Simulation summary

* Rb2FeCl6 in Fm-3m, cubic: r²SCAN+U cell volume per atom 27 A^3/atom
* La2FeSb4 in P-4m2, tetragonal: r2SCAN cell volume per atom 29 A^3/atom
* dolomite CaMgC2O6 in R-3: RPBE cell volume per atom 12 A^3/atom [experimental value: volume = 10.67 Å³/atom (diffraction)]
* Ba2Ga3GeH3 in P3m1, trigonal: r2SCAN cell volume per atom 19 A^3/atom